## C$_{10}$H$_{18}$ (space group P2$_{1}$/c, no. 14), under 1 GPa
r²SCAN+D3(BJ) results
remark: doubtful: two programs disagree under rVV10
effective mass of electrons: 1.65 m0

## RbGeBr$_{3}$ (space group R3m, no. 160)
hybrid DFT (HSE06) results
calculated E$_{gap}$: 1.26 eV
experimental value: RbGeBr3 (perovskite): band gap 2.74 eV

## Nd$_{3}$CuO (space group Cmcm, no. 63)
r²SCAN, with independent particles results
film extinction coefficient at 365 nm: 1.93
film refractive index at 365 nm: 1.98

## TaB$_{2}$(10$\bar{1}$1) [P6/mmm]/WSe$_{2}$(0001) [P6$_{3}$/mmc]
r²SCAN+rVV10 results
shortest distance across the interface: 2.87 angstrom
dipole-induced potential shift at the interface: 0.327 eV

## Sr$_{4}$SiGeO$_{8}$ (space group F222, no. 22), +2.25% shear, axes [100] and [001]
rigid-ion Morse (force field) results
lowest zone-center optical phonon frequency (negative if imaginary): 50.66 cm-1

## Pd2Pt (space group Immm), (015) surface
r²SCAN+rVV10 results
workfunction: 5.29 eV

## GaPSeS$_{3}$ (space group P1, no. 1)
DFT (r2SCAN) results
stiffness coefficient c$_{11}$: 49.5 GPa
stiffness coefficient c$_{12}$: 1.5 GPa
stiffness coefficient c$_{13}$: 25.1 GPa
stiffness coefficient c$_{22}$: 43.6 GPa
stiffness coefficient c$_{23}$: 24.0 GPa
stiffness coefficient c$_{33}$: 46.5 GPa

## La$_{2}$CuAu$_{3}$Ga$_{4}$ (space group P$\bar{4}$m2, no. 115)
DFT (r2SCAN) results
magnitude of the Cu quadrupole coupling constant: 2.05 MHz
max. NQR freq. (Cu): 1.02 MHz

## C$_{18}$H$_{22}$N$_{2}$O$_{6}$ (space group C2, no. 5)
r²SCAN+rVV10 results
shear modulus μ: 4.7 GPa
elastic modulus (E): 12.5 GPa
Poisson ratio: 0.33
density: 1.39 g/cm^3
bulk modulus: 11.6 GPa
universal elastic anisotropy index: 1.1

## CrNi$_{3}$Pt$_{4}$ (space group I4/mmm, no. 139)
DFT (r2SCAN) results
formation energy per atom: -0.21 eV per atom

## GdS$_{2}$ (space group P2$_{1}$/c, no. 14)
DFT (r2SCAN) results
average volume per atom: 20.7 Å³ per atom

## AsS (space group Pbcn, no. 60), O$_\text{S}$ defect, position 8d, fractional coordinates 0.11, 0.39, 0.54, growth limit with the lowest E$_{form}$ for this defect
r²SCAN+rVV10 with HSE06 band edges results
formation energy E$_{f}$ of the defect with charge 0 for a Fermi level at the top of the valence band: 0.34 eV
formation energy E$_{f}$ of the defect with charge -2 for a Fermi level at the top of the valence band: 3.12 eV

## Y$_{2}$NiRhAl (space group Imm2, no. 44)
DFT (r2SCAN) results
ε″ (interband, 0.5 eV): 53
ε″ (interband, 0.75 eV): 44
ε″ (interband, 1 eV): 26
ε″ (interband, 1.25 eV): 23
ε″ (interband, 1.5 eV): 21
ε″ (interband, 2 eV): 15

## Na$_{2}$Ta$_{2}$Se$_{3}$S (space group P3m1, no. 156), +2% (0001) biaxial strain
DFT (r2SCAN) results
hole effective mass m$_{h}$* harmonically averaged over directions: 0.654 m0
strain energy per atom: 8.568 meV/atom
average of the two in-plane principal stresses (tension taken as positive): 3.507 GPa

## SmNbB4 (space group P6/mmm)
phonons alone in PBEsol, at 300 K results
electron mean free path at 300 K: 28.1 nm

## CaGe3Se4 (space group Pm)
DFT (r2SCAN) results
stiffness coefficient c$_{46}$: 1.0 GPa

## orthorhombic perovskite CuSeO$_{3}$, at 300 kelvin
DFT (r2SCAN) results
lattice thermal conductivity κ$_{L}$ of an individual 100 nm crystallite along the a axis: 3.5 W m⁻¹ K⁻¹
intragranular κ$_{lat}$ along the b axis (grain size 100 nm): 5.0 W m⁻¹ K⁻¹
κ$_{L}$ along c in a single 100 nm grain: 3.1 W m⁻¹ K⁻¹

## NaLiBaSn (space group F$\bar{4}$3m, no. 216)
DFT (r2SCAN) results
electronic density of states at the Fermi level N(E$_{F}$): 0.074 per eV per atom

## AgAl$_{3}$As$_{2}$Se$_{2}$ (space group P$\bar{4}$m2, no. 115)
evGW0 from r²SCAN results
evGW0 direct band gap: 2.56 eV

## I-4 Ni3P(110) on Fm-3m NaBr(100)
r²SCAN+rVV10 results
remark: this method failed a lab check: work of separation
interface separation energy: 0.462 J m⁻²

## ZnSnP2 (space group P-4m2)
PBEsol on HSE06 bands+SOC results
remark: doubtful
300 K electron mobility averaged over x, y and z: 1218 cm²/Vs
μ$_{n}$ (⊥ c, T = 300 K): 1197 cm²/Vs
c-axis electron mobility at 300 K: 1261 cm²/Vs
orientation-averaged mobility of holes at 300 K: 238.0 cm²/Vs
mobility of holes parallel to the basal plane at T = 300 K: 241.1 cm²/Vs
hole mobility along the c axis at 300 K: 231.8 cm²/Vs
experimental value: ZnSnP2 (I-42d): hole mobility 55 cm²/(V s) (295 K); ZnSnP2 (phase not stated): hole mobility 55 cm²/(V s) (5e+16 carriers per cm³, p-type)

## Ni$_{2}$Mo$_{3}$Cl$_{14}$ (space group P$\bar{1}$, no. 2)
r²SCAN+U+rVV10 results
site magnetic moment (max.): 2.07 μ_B

## Sr$_{2}$CeTa$_{2}$N$_{6}$ (space group I4/mmm, no. 139)
DFT (r2SCAN) results
ab-plane hole mass: 0.81 m0
hole eff. mass (c direction): 5.8 m0

## Sr$_{3}$B$_{6}$O$_{11}$(OH)$_{2}$ (space group P$\bar{1}$, no. 2)
DFT (r2SCAN) results
bulk elastic modulus: 90 GPa

## VInF$_{3}$ (space group Pm$\bar{3}$m, no. 221), -3% (111) biaxial strain
DFT (r2SCAN) results
net magnetic moment μ: 0.00 μB/atom

## La$_{3}$InGa$_{2}$ (space group P4/mmm, no. 123)
DFT (r2SCAN) results
electrical resistivity along the a axis at 300 K: 43 μΩ-cm
electrical resistivity along the c axis at 300 K: 59 μΩ-cm

## N-terminated diamond(111)–NiGe interface
r²SCAN with HSE06 band edges results
remark: this method failed its lab check
n-type Schottky barrier: 0.54 eV
p-type Schottky barrier: 4.76 eV

## CaH$_{2}$(001) [Pnma]/AlInAs$_{2}$(001) [P$\bar{4}$m2] [zincblende (100)] heterojunction
r²SCAN+rVV10 with HSE06 band edges results
barrier height for holes going from CaH$_{2}$ to AlInAs$_{2}$: -1.99 eV

## MgAl$_{2}$S$_{4}$ (space group R$\bar{3}$m, no. 166)
PET-OMat-S+D3(BJ) (machine-learned potential) results
G$_{H}$: 25.33 GPa
Young's modulus (Voigt–Reuss–Hill average): 64.30 GPa
C$_{11}$: 115.6 GPa
C$_{12}$: 40.45 GPa
C$_{13}$: 18.48 GPa
C$_{33}$: 60.79 GPa

## BaMg$_{2}$Ir$_{2}$ (space group I4/mmm, no. 139)
DFT (r2SCAN) results
calculated E$_{gap}$: 0.00 eV

## MoRh$_{6}$Zn$_{5}$ (space group Cmmm, no. 65)
DFT (r2SCAN) results
bulk resistivity times mean free path along the axis where the product is largest: 24.5 ×10⁻¹⁶ Ω m²

## CuZn2SeO6 (space group C2/c)
r²SCAN+U results
copper 3d occupation number per atom: 9.2
band center ε_3d − E$_{VBM}$ of occupied Cu states: -3.27 eV
zinc 3d occupation number per atom: 9.9
band center ε_3d − E$_{VBM}$ of occupied Zn states: -4.93 eV
selenium 4p occupation number per atom: 1.4
band center ε_4p − E$_{VBM}$ of occupied Se states: -7.15 eV